Calculated properties

We ran r2SCAN+U on Rb2CuNi3F12 (R-3m) and found that its spontaneous magnetization is 0.14 T and its spin polarisation P(E_F) is 100 %.

We ran r2SCAN+U on BiMnRuO6 (P42nm) and found that its spontaneous magnetization is 0.21 T and its spin polarisation P(E_F) is 38 %.

We ran r2SCAN on UFe6Ga6 (Immm) and found that its spontaneous magnetization is 0.72 T and its spin polarisation P(E_F) is -13 %. When it is measured, the net moment is 0.946 μB/atom (at 5 K, by magnetisation, on a single crystal).

When Ba2YbNbO6 (Fm-3m) is calculated with r2SCAN, the spontaneous magnetization is 0.079 T.

When InPuSnBr6 (P-31c) is calculated with r2SCAN+rVV10, the spontaneous magnetization is 0.18 T.

We ran r2SCAN+U on K2Mn3(AsO4)3 (C2/c) and found that its spontaneous magnetization is 0.40 T and its spin polarisation P(E_F) is 100 %.

When CoNi2 (C2/m) is calculated with r2SCAN, the spontaneous magnetization is 1.20 T and the spin polarisation P(E_F) is -67 %.

When A15 Ti3Ir (Pm-3n) is calculated with r2SCAN, the spontaneous magnetization is 0.066 T and the spin polarisation P(E_F) is -1 %.